First-principles data

Compound, Symmetry, System, Method, Remark, Result, experiment
lithium metagermanate, Cmc2_1, -, DFT-r2SCAN, -, bulk modulus B0 76 GPa, -
Li3PrPm2Se6, C2/m, -, DFT-r2SCAN, 4f levels left out, energy above the hull (EAH) 5 meV per atom; crystallographic density Dx 5.15 g/cm3, -
Ga2LaPtRu, P4/nmm, -, DFT-r2SCAN, "metallic, and in good metals electrons carry most of the heat", K/μ 4.27; longitudinal wave speed cL 4.02 km/s; transverse acoustic velocity 1.70 km/s; average speed of sound 1.92 km/s; Debye temperature 213 K; theoretical minimum κL 0.57 W/m-K, -
BiPt2Te2, P6_3/mmc, -, r²SCAN+rVV10, -, unscreened Drude plasma frequency ħω_p 4.15 eV; smallest eigenvalue of the unscreened plasma frequency tensor 3.83 eV; lowest plasmon energy 18.42 eV; −Re(ε)/Im(ε) at a wavelength of 633 nm 0.18; solar absorptivity of the opaque material 36 %; T_vis of a 10 nm film 24 %, -
"CaS(100) deposited on cubic SrZrO3(100), lattice match 3", -, -, r²SCAN+rVV10, -, interfacial work of separation 0.936 J/m2; minimum interfacial distance 2.35 Å; potential step due to the interface dipole 0.247 eV, -
C4HfW2Zr (010), C2/m, 7.9-Å-thick slab, DFT-PBEsol, -, average DOS within approximately ±0.2 eV of the Fermi level 0.467 states/eV per atom, -
Al16Ni7Ti6, Fm-3m, "neutral Ni on the Ti site (Ni_Ti), 29-atom supercell, referenced to the pure elements", PET-OMat-S (machine-learned potential), -, defect formation energy 0.70 eV, -
Pd4AgP, C2/c, -, DFT-r2SCAN, -, resistivity–mean free path product along the worst axis 22.9 ×10⁻¹⁶ Ω m², -
"crystalline MoC/a-Al2O3 interface, with 7 O/nm² at the interface", -, -, r²SCAN with HSE06 band edges, a learned potential made the glass; doubtful, hole injection barrier 2.992 eV, -
PbInNpBr6, P-31c, -, r²SCAN+rVV10, -, Np spin moment magnitude (with SOC) 3.63 Bohr magnetons, -
AsSe3Y4, I4/mmm, -, DFT-r2SCAN, -, bulk modulus B0 83 GPa, -
Ag2BiI6In, R3, -, DFT-PBEsol, -, mh* (harmonic average over directions) 0.372 mₑ; isotropic shear modulus μ (Hill approximation) 4.45 GPa; modulus of elasticity (Hill average) 11.96 GPa; elastic tensor component C11 26.87 GPa; elastic tensor component C12 14.75 GPa, -
LaLi2O2Se2Tb, P4mm, -, DFT-HSE06, 4f levels left out, computed energy band gap 3.49 eV, -
In2Mg3Ti3, Pm, -, DFT-r2SCAN, -, g(EF) 0.46 per eV per atom, -
Mg3ZrPt2, Pmc21, -, DFT-r2SCAN, -, Fermi-level DOS including spin-orbit effects 0.50 per eV per atom; cohesive energy with SOC 4.26 eV atom⁻¹, -
MoO6Sr2Zn, Fm-3m, -, DFT-HSE06, -, computed minimum direct band gap 3.68 eV; computed energy gap including spin-orbit interaction 3.51 eV, "MoO6Sr2Zn (I4/m): band gap 2.7 eV (powder, diffuse reflectance)"